## Br₄F₆Ru (space group #14)
r2SCAN+rVV10 results
calculated bandgap: 0.4 eV

## (100) AgKSe surface (space group #129), 13.3 Å film
HSE results
calculated bandgap: 1.4 eV

## Mo₃Nb₅ (space group #123), +2% biaxial strain in the (100) plane
HSE results
calculated bandgap: 0.0 eV

## AgCa₅Pd₄ (space group #123)
r²SCAN results
calculated bandgap: 0.0 eV

## CdTe₂Tl₂ (space group #72)
HSE results
calculated bandgap: 1.4 eV

## Au₄PdY (space group #216)
DFT-LDA results
calculated bandgap: 0.0 eV

## O₂SSm₂ (space group #164)
HSE results
remark: doubtful
calculated bandgap: 2.3 eV

## BaCoIn₃ (space group #221), on the lattice of BaRuIn3
HSE results
calculated bandgap: 0.0 eV

## hexagonal H₃O₃Pr
HSE results
remark: 4f levels left out
calculated bandgap: 5.4 eV

## PdPt₂Sr₈ (space group #12)
r²SCAN results
calculated bandgap: 0.0 eV

## B₃BeLiO₈Sr₂ (space group #14)
HSE results
calculated bandgap: 6.6 eV

## S₂Sr (space group #140)
HSE results
calculated bandgap: 2.4 eV
experiment: S2Sr (C2/c): band gap 2.47 eV (nanostructure, diffuse reflectance)

## Hf3TaN (space group Pm-3m)
r²SCAN results
calculated bandgap: 0.0 eV

## BaCuLaSe₃ (space group #62)
r2SCAN+rVV10 results
calculated bandgap: 1.1 eV

## SrFI (space group P4/nmm)
HSE results
calculated bandgap: 5.5 eV

## Se₃Sr₄ (space group #166)
HSE results
calculated bandgap: 0.0 eV